Simulation summary

crystal  space group  case  measured  functional  remark  result
trigonal discandium trisulfide (Sc₂S₃)  P-3m1  -  -  r2SCAN+rVV10  -  phonon contribution to the Helmholtz free energy (T = 50 K) 43 meV atom⁻¹; phonon contribution to the Helmholtz free energy (T = 100 K) 41 meV atom⁻¹; phonon contribution to the Helmholtz free energy (T = 200 K) 28 meV atom⁻¹; phonon contribution to the Helmholtz free energy (T = 298 K) 5 meV atom⁻¹; phonon contribution to the Helmholtz free energy (T = 600 K) -105 meV atom⁻¹; phonon contribution to the Helmholtz free energy (T = 1000 K) -309 meV atom⁻¹
monoclinic Ag₂CdSiTeSe₃  Cm  -  -  r2SCAN and r2SCAN+rVV10  -  electronic dielectric constant 7.74; ionic dielectric constant 2.91; n 2.78; double refraction 0.085; R (below E_g) 0.222; optical polarizability 35.1 Å³ per formula unit
trigonal Rb₂HfAs₂S₆  P-3  -  -  r2SCAN+rVV10  -  m*_DOS (electrons) 5.0 m_e; conduction band effective density of states N_c at 300 K 2.8e+20 cm⁻³; E_CB2 − E_CB1 0.75 eV; hole effective mass 1.7 m_e; hole DOS mass m_dh 7.8 m_e; effective density of states in the valence band at 300 K 5.4e+20 cm⁻³
ramsdellite titanium(IV) oxide  -  (100)-oriented surface, t_film = 14.1 Å  TiO2 (rutile, P42/mnm): mean surface energy = 2.2 J/m² (surface enthalpy)  GGA-PBEsol  -  specific surface energy 0.57 J/m2
tetragonal Li₃ReH₈  I-42m  -  -  r²SCAN  -  Re-site V_zz 15.9 ×10²¹ V/m²; rhenium electric field gradient (EFG) asymmetry parameter 0.00; size of the Re NMR quadrupolar coupling C_Q 748 MHz; max. NQR freq. (Re) 224 MHz
orthorhombic RbAgCO₃  Ibca  -  -  r2SCAN shifted to the HSE06 gap  -  static refractive index n(0) 1.78; electronic dielectric constant 3.17; refractive index at 589 nm 1.82; long-wavelength birefringence 0.071; 589 nm birefringence 0.072; Abbe's number 27
monoclinic Tl₃Ce₂MnS₆  C2/m  -  -  r2SCAN+rVV10  -  DOS(E_F) 0.93 per eV per atom
trigonal hafnium(IV) oxide (HfO₂)  P-31m  -  HfO2 (P21/c): volume = 11.53 Å³/atom (diffraction), formation enthalpy = -1145 kJ/mol, or -3.955 eV/atom (298 K, Barin thermochemical tables)  the learned potential PET-MAD, at its own relaxed structure and not DFT's  -  equilibrium volume predicted by a machine-learned interatomic potential 12.31 Å³ per atom; ML-potential energy of formation for structures optimised with the same potential -3.658 eV/atom; MLIP energy above competing phases (MLIP-relaxed structures) 152 meV atom⁻¹
orthorhombic CaU₃P₄  Cmmm  -  -  r²SCAN  -  net spin magnetic moment including spin–orbit interaction 7.08 μB per formula unit
orthorhombic La₁₁Ni₄In₉  Cmmm  -  -  r²SCAN  -  single-crystal elastic constant C44 33.7 GPa; single-crystal elastic constant C55 37.8 GPa; single-crystal elastic constant C66 23.1 GPa
tetragonal Sr₅InAl₂  I4/mcm  -  -  r²SCAN  -  bare plasma frequency ω_pl 1.71 eV; root-mean-square Fermi velocity 2.65 ×10⁵ m/s; ρ_0λ product 47.9 ×10⁻¹⁶ Ω m²; ħω_p,min 1.56 eV; maximum plasma frequency 1.78 eV; figure of merit ρλ along the optimal transport axis 45.6 ×10⁻¹⁶ Ω m²
Ba3CaH7  Cmcm  -  -  r²SCAN  -  volume 20.5 Å³ per atom
tetragonal Sc₂TiZn  P4/mmm  -  -  r2SCAN+rVV10  -  formation enthalpy -0.14 eV/atom
monoclinic MnFe₂Pt₃  P2/m  lattice parameters set to MnFe₂Ni₃ values  -  GGA-PBEsol  doubtful  frequency of the lowest Γ-point optical mode (negative values denote imaginary frequencies) 107.3 1/cm
rhombohedral YMgZr₂Ir₄  R-3m  -  -  r²SCAN  -  interband contribution to ε_2 at 0.5 eV 76; interband contribution to ε_2 at 0.75 eV 44; interband contribution to ε_2 at 1 eV 36; interband contribution to ε_2 at 1.25 eV 24; interband contribution to ε_2 at 1.5 eV 20; interband contribution to ε_2 at 2 eV 13
tolbachite (copper dichloride)  C2/m  -  -  BEEF-vdW  in its own antiferromagnetic order  net magnetic moment μ 0.00 μB per atom